Simulation summary

r²SCAN run on FeCo4CuSe8 [F-43m] finished: theoretical minimum direct band gap = 0.53 eV
r2SCAN+U run on U3InO10 [P-1] finished: theoretical minimum direct band gap = 1.36 eV, bandgap calculated with spin–orbit coupling (SOC) = 1.04 eV
HSE06 run on NaBiSnS3 [P21/m] finished: theoretical minimum direct band gap = 2.02 eV, bandgap calculated with spin–orbit coupling (SOC) = 1.45 eV, theoretical min. direct gap (incl. SOC) = 1.56 eV
r²SCAN run on L21 SnTiRu2 finished: theoretical minimum direct band gap = 0.23 eV, bandgap calculated with spin–orbit coupling (SOC) = 0.14 eV
HSE06 run on Cu2CdSiS4 [Pmn21] finished: theoretical minimum direct band gap = 2.38 eV [expt.: band gap 2.45 eV (orthorhombic)]
HSE06 run on C15H13ClN2O3 [P-1] finished: theoretical minimum direct band gap = 2.95 eV, bandgap calculated with spin–orbit coupling (SOC) = 2.78 eV
HSE06 run on Sn6SiO8 [F-43m] finished: theoretical minimum direct band gap = 2.56 eV, bandgap calculated with spin–orbit coupling (SOC) = 2.20 eV
HSE06 run on brannerite-type V2CuO6 [C2/m] finished: theoretical minimum direct band gap = 3.33 eV
HSE06+D3 run on MgTe [F-43m] finished: theoretical minimum direct band gap = 3.52 eV, bandgap calculated with spin–orbit coupling (SOC) = 3.20 eV, ρ_calc = 3.93 g/cc, energy above the convex hull of competing phases = 68 meV per atom [expt.: band gap 3.5 eV (quoted in the Experimental column of Table 1), band gap 3.6 eV; MgTe (wurtzite, P63mc): density 3.85 g/cm³]
GW (G₀W₀@r2SCAN) run on moganite (SiO2) [C2/c] finished: theoretical minimum direct band gap = 9.93 eV, quasiparticle weight at the valence band maximum = 0.82, quasiparticle renormalization factor Z at the CBM = 0.88 [expt.: SiO2 (P42/mnm): optical gap 8.75 eV (single crystal, 290 K, optical absorption threshold)]
HSE06 run on Al9Sb7Te3 [Cm] finished: theoretical minimum direct band gap = 0.53 eV
HSE06 run on FeSbO2At [P21/m] finished: theoretical minimum direct band gap = 1.85 eV, bandgap calculated with spin–orbit coupling (SOC) = 1.68 eV
HSE06 run on WTaRbO6 [Imma] finished: theoretical minimum direct band gap = 4.36 eV, bandgap calculated with spin–orbit coupling (SOC) = 4.11 eV, theoretical min. direct gap (incl. SOC) = 4.27 eV [expt.: WTaRbO6 (Fd-3m): band gap 3.8 eV (powder)]
HSE06 run on TaCuAg2S4 [Pmn21] finished: theoretical minimum direct band gap = 2.38 eV, bandgap calculated with spin–orbit coupling (SOC) = 2.16 eV, theoretical min. direct gap (incl. SOC) = 2.35 eV
HSE06 run on Rb4SiO4 [C2/c] finished: theoretical minimum direct band gap = 4.21 eV, bandgap calculated with spin–orbit coupling (SOC) = 4.15 eV
HSE06 run on BiSrO2Cl [Cmcm] finished: theoretical minimum direct band gap = 4.64 eV [expt.: band gap 3.5 eV (powder)]
r2SCAN+rVV10 run on Ag2CuSe2O6 [C2/m] finished: theoretical minimum direct band gap = 1.13 eV
HSE06 run on HfTe2 [P63mc] finished: theoretical minimum direct band gap = 1.07 eV, bandgap calculated with spin–orbit coupling (SOC) = 0.00 eV
HSE06 run on ScY7O12 [C2/c] finished: theoretical minimum direct band gap = 5.57 eV
r2SCAN+rVV10 run on CdCN3H6I3 [Cc] finished: theoretical minimum direct band gap = 3.24 eV, bandgap calculated with spin–orbit coupling (SOC) = 3.00 eV
HSE06 run on ordered Sc0.5In0.5N [Pna21] finished: theoretical minimum direct band gap = 3.38 eV, bandgap calculated with spin–orbit coupling (SOC) = 3.09 eV, ρ_calc = 5.25 g/cc, energy above the convex hull of competing phases = 183 meV per atom
r²SCAN run on PdHgK2F6 [P21/c] finished: theoretical minimum direct band gap = 2.43 eV, bandgap calculated with spin–orbit coupling (SOC) = 2.32 eV
r2SCAN+U run on MnBa3O4 [P-421c] finished: theoretical minimum direct band gap = 1.86 eV
HSE06 run on C8H10O3 [P21] finished: theoretical minimum direct band gap = 3.79 eV, bandgap calculated with spin–orbit coupling (SOC) = 3.43 eV